Calculated properties

r2SCAN run on Cu2Au3Ga [Cmmm, no. 65] finished: volume = 15.2 Å³ per atom
r2SCAN run on Y3Au2Al7 [Cmmm, no. 65] finished: unscreened plasma energy of free electrons = 4.04 eV, least unscreened plasma energy over polarisations = 2.38 eV, lowest plasmon = 13.99 eV, sunlight absorbed by an opaque piece = 42 %, daylight through a 10 nm film = 24 %, width of hyperbolic range = 0.00 eV
r2SCAN+rVV10 run on Pb3CdSe4 [R-3m, no. 166] finished: largest acousto-optic figure of merit for longitudinal sound = 200.32 10⁻¹⁵ s³/kg, largest Brillouin figure n⁷p²/ρv = 8836.7 10⁻⁹ m² s/kg, change of the mean refractive index with pressure = 29.48 10⁻³ per GPa, largest stress-optic coefficient = 96.42 per TPa
PET-OMat-S (machine-learned potential) run on KGeVCl6 [P312], (11-20) surface, 13.0 Å film finished: surface energy = 0.10 J/m²
HSE06 run on a-La20Al20O60, zirconium on the aluminum site, mean over sites (remark: this method failed its lab check; a learned potential made the glass) finished: effective correlation energy U (charge 0) = 0.54 eV
r2SCAN+rVV10 run on P-3m1 ZrSe2(0001)/F-43m AlP(111)A interface finished: work of separation = 0.61 J/m², shortest distance across = 2.58 Å, interface dipole = 0.43 eV
r2SCAN run on VMoIr6 [P-6m2, no. 187] finished: colour CIELAB (L*) = 83, colour CIELAB (a*) = 0.00, colour CIELAB (b*) = -3, colour CIELAB (C*) = 3
r2SCAN run on BaTiP2O8 [P-3m1, no. 164] finished: lowest optical phonon at the zone centre (negative if imaginary) = -92.76 cm⁻¹, mean electronic relative permittivity = 3.397, long-wavelength refractive index (mean over directions) = 1.843, birefringence (extraordinary less ordinary index) = -0.065
r2SCAN+rVV10 run on La5Al2Te2 [Cmce, no. 64] finished: magnetisation = 0.11 T, spin polarisation at Fermi level = 22 %
DD-r2SCANH with spin-orbit coupling run on InAlTe3 [Cc, no. 9] finished: excess of the least direct gap over the band gap by DD-r2SCANH = 0.29 eV
r2SCAN + spin-orbit coupling run on BiInSeS2 [P21/m, no. 11] (remark: The undoped crystal's own electrons and holes change the coefficient by 10 μV/K or more up to 10¹⁸ per cm³ at 900 K, and the second set's often at heavier doping and lower temperature too. Those values hang on the gap, and on giving electrons and holes the same relaxation time. r2SCAN usually makes a gap too narrow. HSE06 gives these bands a gap of 1.35 eV) finished: undoped Seebeck coefficient with scattering by density of states (600 K) = -861 μV/K, undoped Seebeck coefficient with scattering by density of states (900 K) = -557 μV/K
PBEsol run on HfAuLi2 [F-43m, no. 216], on the lattice of HfAuZn2 finished: density of states within about 0.2 eV of the Fermi level = 1.233 states/eV per atom, mean Fermi velocity = 1.431 10⁵ m/s
r2SCAN run on Zr3Ni12Al [P4/mmm] finished: field gradient Vzz (Al) = -0.25 ×10²¹ V/m², field gradient's asymmetry (Al) = 0.00, quadrupole coupling size (Al) = 0.903 MHz, highest NQR line (Al) = 0.271 MHz
r2SCAN run on amorphous 80.6SiO2·7.5Na2O·11.8TiO2 (remark: a learned potential made the glass) finished: static dielectric constant = 5.184
HSE06 + spin-orbit coupling run on Sr3TeS2 [P-3m1], electrons finished: Seebeck coefficient at 300 K (doping 1e+18 per cm³) = -490 μV/K, Seebeck coefficient at 300 K (doping 1e+19 per cm³) = -294 μV/K, Seebeck coefficient at 300 K (doping 1e+20 per cm³) = -120 μV/K, Seebeck coefficient at 300 K (doping 1e+21 per cm³) = -30 μV/K
PET-OMat-S (machine-learned potential) run on Nb3MoRu2 [P4/mmm, no. 123] finished: lowest optical phonon at the zone centre (negative if imaginary) = 86.04 cm⁻¹
PBEsol run on tetragonal Mo5Si3 [I4/mcm], -0.75% uniaxial strain along [110] finished: volume = 14.0 Å³ per atom; vs lab value: unstrained Mo5Si3 (I4/mcm): volume 14.17 Å³/atom (diffraction)
AMSET without the carriers' screening of phonons (r2SCAN's bands fitted to HSE06's, with spin-orbit coupling) run on tetrarooseveltite (BiAsO4) finished: mobility of electrons at 900 K by AMSET = 3 cm²/(V s), peak power factor with electrons at 900 K by AMSET = 5.0 μW/(cm K²), Seebeck coefficient with 10¹⁹ electrons per cm³ at 900 K by AMSET = -495 μV/K, peak figure of merit with electrons at 900 K for an assumed lattice = 0.38, mobility of electrons at 900 K by AMSET along the second-best axis = 3 cm²/(V s), rate at which polar phonons scatter electrons in the pure crystal at 900 K = 658.9 per ps
HISS run on Ti3VAl2C2 [P-3m1, no. 164] finished: density of states within about 0.4 eV of the Fermi level = 0.269 states/eV per atom
r2SCAN shifted to the HSE06 gap run on BaS4O13 [C2/c, no. 15] finished: onset of direct absorption at 1 per μm = 7.68 eV, computed onset above band gap = 0.64 eV, onset of direct absorption at 10 per μm = 8.30 eV, direct absorption at 589 nm = 0.00 per μm, efficiency of an ideal solar cell 0.5 μm thick by direct absorption = 0.0 %
r2SCAN run on amorphous TeO2, Ta on Te's site, mean over sites (remark: the same calculation in HSE06 failed its lab check; a learned potential made the glass) finished: transition level above valence band (+1/0) = 2.15 eV, transition level above valence band (0/-1) = 1.79 eV, transition level above valence band (+1/-1) = 1.97 eV
r2SCAN+rVV10 run on C18H10O4 [P-1, no. 2] finished: electrons per atom (filled shells, C 2p) = 2.7, band centre from the valence band top (filled shells, C 2p) = -5.62 eV, electrons per atom (filled shells, H 1s) = 0.7, band centre from the valence band top (filled shells, H 1s) = -6.46 eV, electrons per atom (filled shells, O 2p) = 4.4, band centre from the valence band top (filled shells, O 2p) = -4.96 eV
r2SCAN run on In2Ti2O7 [C2/m, no. 12] finished: mean longitudinal polar phonon = 75 meV
r2SCAN+rVV10 run on Li2SnN2 [P-3m1, no. 164] finished: shear modulus = 101 GPa, Young's modulus = 240 GPa